monoclinic BePbB2O5 in P2_1/c was studied in DFT-r2SCAN, where its theoretical density equals 5.73 g/cc, its formation energy with respect to competing phases equals -15 meV per atom and its E_coh equals 6.13 eV per atom. Measurements on RuHf (Pm-3m) find a volume of 16.77 Å³/atom (diffraction). B2 RuHf in Pm-3m was studied in PBE+SOC, where its volume equals 17.0 A^3/atom. Within DFT-r2SCAN, tetragonal Ga2Zn2Er in I4/mmm is found to have a volume of 17.6 A^3/atom. Within DFT-PBE, tetragonal TiZrNbHfO8 in I-4 ((001) biaxial strain, ε = +2.4%) is found to have a largest local magnetic moment (spin contribution) of 0.428 μB and a direction-averaged in-plane stress σip (positive for tension) of 9.834 GPa.